Reported measurements

| compound | volume of the conventional unit cell, measured |
|---|---|
| CaCO3 (calcite, R-3c, hexagonal axes, 30 atoms per cell, powder, 300 K, energy-dispersive XRD) | 367.4 Å³, or 12.25 Å³ per atom |
| Cr2CdO4 (cF56, Fd-3m, 56 atoms per cell) | 638.3 Å³, or 11.40 Å³ per atom |
| PrHSO5 (P21/c, Z = 4, 293 K, diffraction) | 370.8 Å³, or 11.59 Å³ per atom |
| Cs2AgAuCl6 (I4/mmm, Z = 2, diffraction) | 599.7 Å³, or 29.98 Å³ per atom |
| BaPr2NiO5 (Immm, Z = 2, diffraction) | 267.4 Å³, or 14.85 Å³ per atom |
| IrO2 (rutile, P42/mnm, Z = 2, 300 K, synchrotron powder XRD) | 63.82 Å³, or 10.64 Å³ per atom |
| ZnS (sphalerite, F-43m, 8 atoms per cell) | 159 Å³, or 19.87 Å³ per atom |
| La4Ge3S12 (rhombohedral, R3c, hexagonal axes, 114 atoms per cell, single crystal, 200 K) | 2639 Å³, or 23.15 Å³ per atom |
| ZnCr2S4 (cubic normal spinel, Fd-3m, 56 atoms per cell, 17 K, synchrotron X-ray powder diffraction) | 994.5 Å³, or 17.76 Å³ per atom |
| ScAl (Pm-3m, 2 atoms per cell) | 38.89 Å³, or 19.44 Å³ per atom |
| Ag3Sb (Pmm2, Z = 1, diffraction) | 74.77 Å³, or 18.69 Å³ per atom |
| GdB6 (cubic, CsCl type, Pm-3m, 7 atoms per cell) | 69.32 Å³, or 9.90 Å³ per atom |
| Rb2UPd3S6 (Fmmm, Z = 8, 100 K, diffraction) | 2354 Å³, or 24.53 Å³ per atom |
| Ba2MnTeO6 (Fm-3m, 40 atoms per cell, 100 K, diffraction) | 553.5 Å³, or 13.84 Å³ per atom |
| LaCo5 (P6/mmm, Z = 1) | 90.36 Å³, or 15.06 Å³ per atom |